## BaGaPd₂Sb [P4/nmm, No. 129]
r²SCAN results
volume: 22.9 Å³/atom

## Ni₂YbZn₃ [P6/mmm, No. 191]
r²SCAN results
volume: 15.0 Å³/atom

## CO2 [Pa-3], +1.5% uniaxial strain along [110]
PET-OMat-S+D3(BJ) (machine-learned potential) results
volume: 15.4 Å³/atom
experiment: unstrained CO2 (Pa-3): volume 14.82 Å³/atom (150 K, diffraction)

## BRh₃Sc [Pm3̄m, No. 221]
r²SCAN results
volume: 13.7 Å³/atom
experiment: volume 13.56 Å³/atom (diffraction)

## Ga₂InSe₂Te [P3m1, No. 156], under 2 GPa pressure
rev-vdW-DF2 results
volume: 26.7 Å³/atom

## AuGa₂Rh₃ [P4/mmm, No. 123]
r²SCAN results
volume: 14.3 Å³/atom

## KBa2Ga2F11 [I4/mmm]
r²SCAN results
volume: 16.3 Å³/atom

## PdPt3In2Te6 [P-3m1]
r²SCAN+rVV10 results
volume: 24.6 Å³/atom

## (CF4)(NOF3) [P1]
r²SCAN+rVV10 results
volume: 12.1 Å³/atom

## AlIn₃N₄ [R3m, No. 160]
LDA results
volume: 14.0 Å³/atom

## Hf₂Mn₅Mo₃Zr₂ [R3̄m, No. 166]
r²SCAN results
volume: 17.0 Å³/atom

## F₆HfV [Fm3̄m, No. 225]
r²SCAN results
volume: 16.8 Å³/atom
experiment: volume 16.25 Å³/atom (diffraction)

## C₉H₁₁FN₆O₂ [P1̄, No. 2]
r²SCAN+rVV10 results
volume: 9.1 Å³/atom

## Ba₃BiO₆Sr [R3̄, No. 148]
r²SCAN results
volume: 18.5 Å³/atom

## AgKO₃SZn₃ [Cm, No. 8]
SevenNet-0 (machine-learned potential) results
volume: 16.8 Å³/atom

## Ca₂GaInTe₅ [Cmc2₁, No. 36]
r²SCAN+rVV10 results
volume: 30.7 Å³/atom